Calculated properties

With HSE06 hybrid DFT, we obtain for the (110) facet of CuAu<sub>5</sub> [P4/mmm, tetragonal] (4.0 Å film) a calculated band-gap energy of 0.00 eV.
Calculations on the (100) surface of TaIrO4 [C2/m] (17.8 Å film) with r2SCAN+D3(BJ)-ATM yield a calculated band-gap energy of 1.05 eV.
With r2SCAN50, we obtain for SnZr<sub>2</sub>SSe<sub>5</sub> [P3m1, trigonal] a calculated band-gap energy of 3.14 eV.
Calculations on MgLaNi2As2 [P-3m1] with SCAN yield a calculated band-gap energy of 0.00 eV.
Calculations on Mn<sub>4</sub>GeTe<sub>5</sub> [R-3m, rhombohedral] with optB88-vdW (remark: not the ground state) yield a calculated band-gap energy of 0.00 eV.
With DD-r2SCANH with spin-orbit coupling, we obtain for Zn<sub>2</sub>PN<sub>3</sub> [Cmc2<sub>1</sub>, orthorhombic] a calculated band-gap energy of 4.75 eV. Measurements on Zn2PN3 (Cmc21) find an optical gap of 3.7 eV (at an unstated temperature, by diffuse reflectance spectroscopy, on a powder).
With r2SCAN meta-GGA, we obtain for CaGe4O9 [C2] a calculated band-gap energy of 3.99 eV.
Calculations on HgSnAs2 [I-42d] with HSE06 hybrid DFT yield a calculated band-gap energy of 0.00 eV.
Calculations on Fe3Co4Ga [R-3m] with r2SCAN meta-GGA yield a calculated band-gap energy of 0.00 eV.
With HSE06 hybrid DFT, we obtain for La<sub>2</sub>LiRbSe<sub>4</sub> [Cmcm, orthorhombic] a calculated band-gap energy of 2.42 eV.
Calculations on PtRhLa<sub>4</sub> [P2<sub>1</sub>/m, monoclinic] with r2SCAN meta-GGA yield a calculated band-gap energy of 0.00 eV.
With HSE06 hybrid DFT, we obtain for TlYSe<sub>2</sub>O<sub>8</sub> [C2/m, monoclinic] a calculated band-gap energy of 5.55 eV.
Calculations on KCsSe [P4<sub>2</sub>/mmc, tetragonal] with HSE06 hybrid DFT yield a calculated band-gap energy of 2.39 eV.
With HSE06 hybrid DFT, we obtain for ordered CaSe<sub>0.8</sub>Te<sub>0.2</sub> [Immm, orthorhombic] a calculated band-gap energy of 2.62 eV.
Calculations on Cd<sub>3</sub>Pm<sub>2</sub>F<sub>12</sub> [P-3, trigonal] with r2SCAN+rVV10 (remark: 4f levels left out) yield a calculated band-gap energy of 4.29 eV.
With HSE06 hybrid DFT, we obtain for Cu<sub>3</sub>NbP<sub>4</sub>O<sub>16</sub> [Pm, monoclinic] a calculated band-gap energy of 0.49 eV.
Calculations on Ni<sub>3</sub>Si<sub>2</sub>O<sub>9</sub>H<sub>4</sub> [P31m, trigonal] with r2SCAN meta-GGA yield a calculated band-gap energy of 2.86 eV.
With DFT (PBEsol), we obtain for ordered InAs<sub>0.2</sub>Sb<sub>0.8</sub> [R3m, rhombohedral] (+4.5% biaxial strain in the (0001) plane) a calculated band-gap energy of 0.00 eV.
Calculations on PtAu2Al6 [Immm] with r2SCAN meta-GGA yield a calculated band-gap energy of 0.00 eV.
Calculations on Sr2Mn3As2O2 [I-4m2] with PBEsol+U yield a calculated band-gap energy of 0.00 eV.
With HSE06 hybrid DFT, we obtain for TiSi [P4/mmm, tetragonal] (on the lattice of TiAl) a calculated band-gap energy of 0.00 eV. In experiments on unstrained TiSi (Pnma), the band gap is 0 eV (metallic, no gap).
Calculations on Sr<sub>2</sub>GeSe<sub>4</sub> [P2<sub>1</sub>/m, monoclinic] (on the lattice of Sr2GeS4) with RS-DDH yield a calculated band-gap energy of 2.26 eV. When unstrained Sr2GeSe4 (Ama2) is measured, the band gap is 2.0 eV (optical).
Calculations on Mn<sub>2</sub>O<sub>2</sub>Se [I4/mmm, tetragonal] with HSE06 hybrid DFT yield a calculated band-gap energy of 0.00 eV.
Calculations on FeNiSe [P-3m1] with SOGGA yield a calculated band-gap energy of 0.00 eV.
Calculations on In<sub>2</sub>Cu<sub>5</sub>Ni [P4/mmm, tetragonal] with r2SCAN meta-GGA yield a calculated band-gap energy of 0.00 eV.
Calculations on Sn<sub>2</sub>CrBaCl<sub>8</sub> [P-1, triclinic] with HSE06 hybrid DFT yield a calculated band-gap energy of 3.16 eV.
Calculations on HfNp<sub>2</sub>K<sub>2</sub>Se<sub>6</sub> [C2/m, monoclinic] with HSE06 hybrid DFT yield a calculated band-gap energy of 1.20 eV.
With HSE06 hybrid DFT, we obtain for Mn<sub>2</sub>BaSb<sub>2</sub> [I4/mmm, tetragonal] (+2% uniaxial strain along [100]) (remark: not the ground state) a calculated band-gap energy of 0.00 eV. In the lab, unstrained Mn2BaSb2 (tetragonal ThCr2Si2-type, I4/mmm) shows a band gap of 0.41 eV (four-probe electrical resistivity).
Calculations on AcLi<sub>2</sub>RbSb<sub>2</sub> [P-3m1, trigonal] with HSE06 hybrid DFT yield a calculated band-gap energy of 1.30 eV.
With HSE06 hybrid DFT, we obtain for Cu<sub>3</sub>EuBa<sub>2</sub>O<sub>7</sub> [Pmmm, orthorhombic] a calculated band-gap energy of 0.00 eV.
Calculations on CaLi<sub>2</sub>PH [Cmcm, orthorhombic] with HSE06 hybrid DFT yield a calculated band-gap energy of 1.92 eV.
Calculations on PbSiOSe<sub>2</sub> [P2<sub>1</sub>2<sub>1</sub>2<sub>1</sub>, orthorhombic] with DFT (PBEsol) yield a calculated band-gap energy of 1.49 eV.